Reported measurements

composition, source, value [kJ/g-atom]
"Al2NiO4 (Fd-3m, powder): Enthalpy to form an antisite pair (Ni on an octahedral Al site plus Al on a tetrahedral Ni site) in NiAl2O4, extrapolated to the normal spinel: alpha in the interchange enthalpy alpha + 2*beta*x, with beta = -18.4 kJ/g-atom, fitted to measured inversion x of 0.79 to 0.87 assuming no non-configurational entropy (the fit depends strongly on that assumption). Positive costs energy; uncertainty 2.3 kJ/g-atom", experimental, 17.5